First-principles data

r2SCAN meta-GGA predicts that Ca3Pd4In7 (C2/m, no. 12) has a C_abs/V of a small sphere in water (400–700 nm) of 23 μm²/μm³ and a C_abs/V of a small sphere in water (700–1350 nm) of 3.8 μm²/μm³.
r2SCAN meta-GGA gives the crystalline CrPd/ZrO2 interface, interfacial oxygen 4.5 nm⁻² (remark: a learned potential made the glass; this method failed its lab check) an effective gate work function φ_m,eff of 4.601 eV.
r²SCAN+U predicts that ZnInMoF6 (P312, no. 149) (at a temperature of 300 K) has a median mean free path of heat-carrying phonons of 1.8 nm, a median heat-carrier speed of 1.5 km s⁻¹ and a median τ of heat-carrying phonons of 1.2 ps.
r2SCAN meta-GGA gives CCOC (Ca2CuO2Cl2) (I4/mmm, no. 139) a minimum copper–oxygen bond distance d_min of 1.92 Å, a minimum calcium–oxygen bond distance d_min of 2.48 Å and a minimum copper–chlorine bond distance d_min of 2.76 Å.
Boltzmann equation in r²SCAN predicts that Sr2Hf7O16 (R-3, no. 148) has a fractional contribution of intermode tunnelling to κ_ph at T = 300 K from the phonon Boltzmann equation in r2SCAN of 11.09 %, a lattice thermal conductivity anisotropy ratio κ_max/κ_min at 300 K (BTE, r2SCAN) of 1.23, a κ_lat along the lowest-conductivity axis (T = 300 K, r²SCAN) of 5.39 W/mK, a mean ratio of phonon line width to phonon frequency at 300 K (DFT-BTE, r2SCAN) of 2.36 % and a κ_l,avg (300 K, phonon BTE, r2SCAN) of 5.80 W/mK.
r2SCAN meta-GGA predicts that Ca4Ag3In (R-3m) has an atomic volume of 25.9 A^3/atom.
rev-vdW-DF2 gives PbGe2Cl6 (C2/m, no. 12) (uniaxial ε_[100] = -3%, ε_⊥ = 0) a calculated minimum vertical band gap of 2.779 eV.
r2SCAN meta-GGA gives cupric molybdate-III an E_above_hull of 0.0 meV atom⁻¹, a cohesive energy per atom of 5.13 eV atom⁻¹ and a D_calc of 5.56 g cm⁻³.
r²SCAN+rVV10 with HSE06 band edges predicts that a film of LiZnP(110) on BeS(110) has a valence-band edge of LiZnP above that of BeS of 1.95 eV and a conduction-band edge of LiZnP above that of BeS of -0.274 eV.
SevenNet-0 (machine-learned potential) predicts that the (10-10) surface of Au5CuSn6 (P-31m) (6.4 Å film) has a γ_surf of 0.36 J/m2.
r2SCAN meta-GGA gives Fr2HgO2 (R-3m, no. 166) an atomic volume of 36.7 A^3/atom.
r2SCAN meta-GGA gives La8NiCu2 (C2/m, no. 12) a mean Bader basin volume V_Bader of La of 29.5 Å³, a mean Bader basin volume V_Bader of Ni of 28.5 Å³ and a mean Bader basin volume V_Bader of Cu of 28.4 Å³.
r²SCAN+rVV10 predicts that Na6SnI8 (Fm-3m, no. 225) has an E_above_hull of 2 meV atom⁻¹, a cohesive energy per atom of 2.74 eV atom⁻¹, a D_calc of 4.05 g cm⁻³ and an energy of formation including the spin-orbit interaction of -1.264 eV atom⁻¹.
r2SCAN meta-GGA gives HfNb3O6 (R-3, no. 148) a pressure coefficient of the highest-frequency mode of 6.4 cm-1/GPa, a γ_i of the highest-frequency mode of 1.23, a min. Grüneisen γ (modes ≥ 50 cm-1) of -0.78 and a B of 152 GPa.
HSE06 hybrid DFT predicts that the aluminum-aluminum pair (Al_{Y}–Al_{Y}) in C-type yttrium sesquioxide has an E_bind for Al_{Y} (q = 0) + Al_{Y} (q = +1) ⇌ (Al_{Y}-Al_{Y}) (q = +1) (positive if bound) of 0.76 eV, an E_bind for Al_{Y} (q = 0) + Al_{Y} (q = 0) ⇌ (Al_{Y}-Al_{Y}) (q = 0) (positive if bound) of 0.41 eV and an E_bind for Al_{Y} (q = -1) + Al_{Y} (q = 0) ⇌ (Al_{Y}-Al_{Y}) (q = -1) (positive if bound) of 0.53 eV.
r²SCAN+rVV10 gives C4H10N4Na2O7 (P-1, no. 2) a mean Bader basin volume V_Bader of Na of 8.7 Å³, a mean Bader basin volume V_Bader of C of 7.7 Å³, a mean Bader basin volume V_Bader of O of 16.7 Å³, a mean Bader basin volume V_Bader of N of 9.4 Å³ and a mean Bader basin volume V_Bader of H of 4.3 Å³.
r2SCAN meta-GGA gives Hf2Zr3TiN6 (C2/m, no. 12) a C_abs/V of a small sphere in water (400–700 nm) of 60 μm²/μm³ and a C_abs/V of a small sphere in water (700–1350 nm) of 1.2 μm²/μm³.
PBE0 predicts that lithium fluoride (LiF) has a ΔE_f of -3.07 eV atom⁻¹. Experimentally, it has a formation enthalpy of -146 kcal/mol, or -3.17 eV/atom (rock salt).
HSE06 hybrid DFT predicts that lithium replacing magnesium in tilasite (CaMg(AsO4)F) (remark: further charges may be stable) has a trap level E_t − E_v (0/-1) of 0.91 eV and a trap depth E_c − E_t (0/-1) of 5.40 eV.
DFT-LDA gives tetragonal tin(II) oxide (-3% axial strain in the [110] direction) a lowest optical phonon frequency at Γ (imaginary shown as negative) of 122.0 cm-1.
DD-r²SCANH with spin-orbit coupling gives Mg2Zr3O8 (C2/m) an offset of the lowest direct gap above the band gap computed with DD-r²SCANH of 0.15 eV.
DFT-LDA gives NaNbO3 (P4mm) (+5.4% shear strain between [001] and [110]) a calculated minimum vertical band gap of 2.842 eV. In the lab, unstrained NaNbO3 (Pbcm) shows a smallest direct gap of 4.45 eV (295 K, spectroscopic ellipsometry).
RPA@r²SCAN gives platinum monoboride (PtB) (P-3m1, no. 164) a ΔE_f of -0.15 eV atom⁻¹.
r²SCAN+rVV10 gives Nb3Te4(11-20) on a MoO3(100) substrate (remark: this method failed a lab check: work of separation) an ideal work of separation (W_sep) of 0.762 J/m2.
r2SCAN meta-GGA predicts that FePt2 (Cmcm, no. 63) has a reflectance at 450 nm of 64 %, a reflectance at 550 nm of 63 %, a reflectance at 633 nm of 64 % and a reflectance at 650 nm of 64 %.
linear response in r²SCAN gives CaCu4P2 (P42/mnm, no. 136) an electron-phonon mass enhancement parameter λ of 0.13.
r²SCAN+rVV10 predicts that Sn2GeO4 (P21, no. 4) has a calculated lowest direct bandgap of 2.75 eV.
r²SCAN + SOC predicts that InMo3Te3 (P63/m, no. 176) (remark: The undoped crystal's own electrons and holes change the coefficient by 10 μV/K or more up to 10²⁰ per cm³ at 300 K, up to 10²⁰ at 600 K and up to 10²⁰ at 900 K, and the second set's often at heavier doping and lower temperature too. Those values, of which some even have their sign reversed, hang on the overlap, and on giving electrons and holes the same relaxation time. r2SCAN can close a real gap) has a σ_a/τ (undoped, 300 K) of 1.2 ×10¹⁸ per Ω m s, a σ_a/τ (undoped, 600 K) of 1.2 ×10¹⁸ per Ω m s, a σ_a/τ (undoped, 900 K) of 1.2 ×10¹⁸ per Ω m s, a ratio of c-axis electrical conductivity to relaxation time at 300 K without doping of 140 ×10¹⁸ per Ω m s, a ratio of c-axis electrical conductivity to relaxation time at 600 K without doping of 150 ×10¹⁸ per Ω m s and a ratio of c-axis electrical conductivity to relaxation time at 900 K without doping of 150 ×10¹⁸ per Ω m s.
r²SCAN+rVV10 gives SrY2O4(100) on an InVO4(010) substrate an ideal work of separation (W_sep) of 1.50 J/m2, a shortest distance across the interface of 1.79 Å and an interface dipole barrier of -3.79 eV.
r2SCAN meta-GGA gives arsenic replacing phosphorus (site 3 of 3) in Ga4Al3P7 (R3, no. 146) (sublattice concentration 1/21) a cell length a of 10.24 Å, a cell length c of 9.479 Å, a ⟨d⟩ from the doped site to its 4 NNs of 2.430 Å and a relative change in mean atomic volume of 0.540 %.
r²SCAN+rVV10 predicts that Tl2HgNpCl8 (P2/m, no. 10) has a minimum mercury–chlorine bond distance d_min of 2.32 Å, a minimum neptunium–chlorine bond distance d_min of 2.62 Å and a minimum thallium–chlorine bond distance d_min of 3.07 Å.
r²SCAN+U gives Cs4LiPu3O12 (I4/m, no. 87) a number of electrons in occupied 2p states per O atom of 4.6 and an occupied O 2p band centre relative to the VBM of -2.29 eV.